First-principles data

| crystal | space group | method | bulk modulus B0 [GPa] | experimental value |
|---|---|---|---|---|
| Hg4S2SeTe | Cm | MACE-MPA-0 (machine-learned potential) | 40 | - |
| Y6CTe3Se2 | C2/m | r²SCAN+rVV10 | 77 | - |
| lithium biphenyldicarboxylate | P2_1/c | r²SCAN+rVV10 | 33 | - |
| Mg(O2)F2 | C2/m | r²SCAN+rVV10 | 25 | - |
| NaNbS6 | Cc | r²SCAN+rVV10 | 24 | - |
| Ti2GaO | R3m | GGA-PBEsol | 168 | - |
| Sr2Pd4Zn3Al | P-4m2 | r²SCAN | 82 | - |
| Ti2MoGe2 | P4/mbm | r²SCAN | 169 | - |
| PdRh2 | I4/mmm | PET-OMat-S (machine-learned potential) | 210 | - |
| Sc5Rh4Si6 | Immm | r²SCAN | 140 | - |
| ScCu7O12 | Im-3 | MACE-MPA-0 (machine-learned potential) | 180 | - |
| MoRh7 | Fm-3m | r²SCAN | 287 | - |
| Mn17S18 | R-3m | r²SCAN | 73 | - |
| L12 lanthanum tristannide | - | r²SCAN | 59 | bulk modulus = 51.5 GPa (295 K, from elastic constants of the neutron phonon dispersion) |
| CdBe3Se2Te2 | R3m | MACE-MPA-0 (machine-learned potential) | 61 | - |
| ScCuGa4 | I4/mmm | GGA-PBEsol | 92 | - |
| Rb2CuBr2Cl2 | Cmce | r²SCAN+rVV10 | 19 | - |
| Hg3BeS4 | I-42m | r²SCAN | 67 | - |
| Nb6PtCu | Pm-3 | r²SCAN | 197 | - |
| AgTi4S8 | R-3m | r²SCAN | 45 | - |
| Ni5GeSi | P4/mmm | r²SCAN | 203 | - |
| Cr2NiIr2 | C2/m | r²SCAN | 219 | - |
| MnCo4Ga3 | Pmmm | r²SCAN | 169 | - |
| Hf2Ni4GaAl | P-3m1 | r²SCAN | 171 | - |
| LiLa4AuO8 | Cmmm | r²SCAN | 124 | - |
| As4Se3SCl4 | Cm | rVV10 | 27 | - |
| Li3FeIn2O6 | C2/m | r²SCAN+U | 111 | - |
| SrCoF6 | R-3 | r²SCAN+U | 24 | - |
| W26S53 | Cm | r²SCAN+D4 | 48 | - |
| Sc4Ni2PtCu | R-3m | r²SCAN | 119 | - |
| Ag3MnF6 | P2_1/c | r²SCAN+U | 58 | - |
| Cu2AuSn4 | R-3m | r²SCAN | 82 | - |